Calculated properties

We ran r2SCAN+U on Ba4Nd2Cu2O9 in P-4n2 and found that its occupation n_5p per Ba atom is 5.9, its mean energy of the filled barium 5p states measured from the valence band edge is -11.08 eV, its occupation n_5d per Nd atom is 1.3, its mean energy of the filled neodymium 5d states measured from the valence band edge is -2.47 eV, its occupation n_3d per Cu atom is 9.3 and its mean energy of the filled copper 3d states measured from the valence band edge is -3.60 eV.
We ran r2SCAN+rVV10 shifted to the HSE06 gap on MnSb4S7 in C2/m and found that its n at 589 nm along the indicatrix axis 27° from the crystallographic c axis is 3.89, its principal refractive index at 589 nm (27° from b) is 4.18 and its refractive index nearly perpendicular to (100) at a wavelength of 589 nm is 4.37.
When BaCoCl4 in I41/amd is calculated with r2SCAN+U+rVV10, the mean Co spin moment together with the spin it induces in its surroundings is 3 μ_B.
We ran r2SCAN+U on ScCuAgF6 in C2/c and found that its EFG V_zz (Ag) is -4.71 ×10²¹ V/m², its η_Q(Ag) is 0.06, its EFG V_zz (Cu) is -25.1 ×10²¹ V/m², its η_Q(Cu) is 0.05, its magnitude of e²qQ/h at the Cu site is 134 MHz and its highest pure quadrupole resonance frequency of copper is 66.8 MHz.
We ran HSE06+D3(BJ) on C14H8Se2 in P2_1/c (under biaxial strain of +2% in the (100) plane) and found that its average volume per atom is 11.8 Å^3/atom. In the lab, unstrained C14H8Se2 (P21/c) shows a volume of 12.07 Å³/atom (298 K, diffraction).
When PuGeF6 in Fm-3m is calculated with r2SCAN shifted to the HSE06 gap, the static index of refraction (electronic only) is 1.66, the optical permittivity ε_opt is 2.76, the index of refraction at 589 nm is 1.76, the Abbe value is 6.4, the absorption threshold for vertical transitions at α = 1 μm⁻¹ is 2.80 eV and the calculated onset–gap separation (E_onset − E_gap) is 0.12 eV.
When F-43m SiGe(110) on Fm-3m PbSe(110) is calculated with r2SCAN+rVV10, the W_sep is 1.02 J m-2 and the closest atomic contact across the interface is 2.28 angstrom.
When Pb3PtBa in I4mm is calculated with r2SCAN, the absorption cross section per unit volume of a small sphere in water from 400 to 700 nm is 17 μm²/μm³ and the absorption cross section per unit volume of a small sphere in water from 700 to 1350 nm is 4.6 μm²/μm³.
When a Co substitutional on Mg (Co_Mg) in Mg2SeS in R-3m (under the most favorable growth conditions for the defect) is calculated with r2SCAN with HSE06 band edges, the ΔH_f (E_F = E_VBM + E_g/2) is 0.62 eV.
We ran r2SCAN on NiTeSe2 in R-3m and found that its EFG V_zz (Ni) is 0.98 ×10²¹ V/m², its η_Q(Ni) is 0.00, its magnitude of e²qQ/h at the Ni site is 3.84 MHz, its highest pure quadrupole resonance frequency of nickel is 1.92 MHz, its EFG V_zz (Te) is 45.0 ×10²¹ V/m² and its η_Q(Te) is 0.00.
We ran optB86b-vdW on V5Ge3 in I4/mcm and found that its net magnetization is 0.00 Bohr magnetons per atom.
We ran r2SCAN+SOC on mobile holes (h⁺) in elpasolite BiKCs2F6 and found that its thermoelectric power (TEP) at 900 K with doping of 1e+18 per cubic centimetre is 788 μV/K, its thermoelectric power (TEP) at 900 K with doping of 1e+19 per cubic centimetre is 590 μV/K, its thermoelectric power (TEP) at 900 K with doping of 1e+20 per cubic centimetre is 391 μV/K and its thermoelectric power (TEP) at 900 K with doping of 1e+21 per cubic centimetre is 186 μV/K.
We ran r2SCAN on strontium stannate in Cmcm and found that its hydrostatic pressure coefficient of the energy gap is 59.5 meV/GPa, its calculated V(dE_g/dV) is -8.42 eV, its calculated change in the smallest direct energy gap per unit volumetric strain is -8.54 eV and its bulk modulus (K) is 142 GPa.
When mobile holes (h⁺) in Cd2HgMgS4 in I-42m is calculated with r2SCAN+SOC, the thermoelectric power (TEP) at room temperature with doping of 1e+18 per cubic centimetre is 613 μV/K, the thermoelectric power (TEP) at room temperature with doping of 1e+19 per cubic centimetre is 417 μV/K, the thermoelectric power (TEP) at room temperature with doping of 1e+20 per cubic centimetre is 230 μV/K and the thermoelectric power (TEP) at room temperature with doping of 1e+21 per cubic centimetre is 80 μV/K.
We ran r2SCAN+rVV10 on PaNaCl6 in R-3 and found that its d_NN(Pa–Cl) is 2.55 angstrom and its d_NN(Na–Cl) is 2.78 angstrom.
We ran r2SCAN on amorphous Fe73Cr16B11 alloy (at.%) (remark: a learned potential made the glass; this method failed its lab check) and found that its vibrational thermal conductivity at room temperature is 0.95 W/m·K.
When Mo2WO8 in P-3m1 is calculated with PBEsol+DMFT, the largest screened d-shell local moment in the paramagnetic phase is 0.125 μ_B, the largest instantaneous d-electron local moment is 1.594 μ_B and the mass enhancement m*/m is 1.074.
When Ag2CoSiO4 in I-42m is calculated with PBEsol, the net magnetization is 0.39 Bohr magnetons per atom.
When GaMoZr2 in P4/mmm is calculated with r2SCAN, the R at λ = 450 nm is 58 %, the R at λ = 550 nm is 53 %, the R at λ = 633 nm is 51 % and the R at λ = 650 nm is 50 %.
We ran r2SCAN on AlMo4W2Ti in R3m (under uniaxial strain of +2% in the [0001] direction) and found that its lattice parameter a is 4.437 angstrom, its cell length c is 44.27 angstrom, its density is 10.91 g/cm³, its mean NN distance is 2.704 angstrom, its shortest bond length from Mo to its first coordination sphere is 2.677 angstrom and its longest Mo–X distance (X = first-shell neighbor) is 3.196 angstrom.
When Ba2TeSe in R-3m is calculated with r2SCAN+rVV10, the electron density-of-states effective mass is 1.0 m_e, the effective density of states at the conduction band edge at room temperature is 2.5e+19 cm⁻³, the energy separation between the two lowest conduction bands is 2.46 eV, the effective hole mass is 0.78 m_e, the DOS effective mass m*_DOS (holes) is 1.3 m_e and the hole effective density of states (Nv) at room temperature is 3.8e+19 cm⁻³.
When CuTiP in Pnma is calculated with r2SCAN, the EFG V_zz (Ti) is -0.94 ×10²¹ V/m², the η_Q(Ti) is 0.15, the magnitude of e²qQ/h at the Ti site is 5.63 MHz, the highest pure quadrupole resonance frequency of titanium is 1.20 MHz, the EFG V_zz (Cu) is 0.74 ×10²¹ V/m² and the η_Q(Cu) is 0.67.
When RhAl2Li3O6 in C2/m is calculated with r2SCAN, the m*_h (6° off [101]) is 3.9 m_e, the m*_h,b is 4.5 m_e and the m*_h (5° off [10−1]) is 9.2 m_e.
When ZrLa4P5 in I4 is calculated with r2SCAN+rVV10, the interband imaginary permittivity ε″ at 0.5 eV is 8.0, the interband imaginary permittivity ε″ at 0.75 eV is 2.6, the interband imaginary permittivity ε″ at 1 eV is 1.0, the interband imaginary permittivity ε″ at 1.25 eV is 2.5, the interband imaginary permittivity ε″ at 1.5 eV is 7.4 and the interband imaginary permittivity ε″ at 2 eV is 9.8.
When Ca3Li2Br8 in Cmce is calculated with r2SCAN+rVV10 shifted to the HSE06 gap, the absorption threshold for vertical transitions at α = 1 μm⁻¹ is 6.05 eV, the calculated onset–gap separation (E_onset − E_gap) is 0.25 eV, the absorption threshold for vertical transitions at α = 10 μm⁻¹ is 6.51 eV, the direct absorption coefficient at 589 nm is 0.00 per μm and the η_max of an ideal 0.5 μm thick solar cell (direct transitions only) is 0.0 %.
We ran r2SCAN+rVV10 on In2Zn3S6 in P3m1 and found that its bulk modulus is 68 GPa.
We ran r2SCAN on Ti4InC2 in R-3m and found that its d_NN(Ti–C) is 2.10 angstrom and its d_NN(Ti–In) is 3.03 angstrom.
When the (001) surface of ScAgTe2 in P-421m (13.7 Å film) is calculated with r2SCAN, the valence band maximum below the vacuum level is 5.29 eV.
When AlInLi2SeS3 in P1 (under biaxial strain of -1.6% in the (001) plane) is calculated with PBEsol, the E(ε) − E(0) is 1.377 meV/atom and the mean in-plane stress σ_∥ (positive = tensile) is -0.650 GPa.
We ran r2SCAN+rVV10 on Pd3Ag3Te8 in R-3m and found that its average atomic basin volume of silver from Bader analysis is 23.2 Å³, its average atomic basin volume of palladium from Bader analysis is 18.1 Å³ and its average atomic basin volume of tellurium from Bader analysis is 31.8 Å³.
When HAlSeO5 in C2/c is calculated with MACE-MPA-0 (machine-learned potential), the G_Hill is 44.10 GPa, the modulus of elasticity (Hill average) is 107.3 GPa, the Poisson's ratio ν_H in the Hill approximation is 0.217, the longitudinal wave velocity of the polycrystalline aggregate is 5.950 km/s, the polycrystalline transverse sound velocity is 3.579 km/s and the θ_D from the mean sound velocity is 525.6 K.
We ran r2SCAN on Cu2PdSc3 in P-3m1 and found that its partial DOS of Sc 3d states at E_F per eV and Sc atom is 0.75, its partial DOS of Pd 4d states at E_F per eV and Pd atom is 0.17 and its partial DOS of Cu 3d states at E_F per eV and Cu atom is 0.11.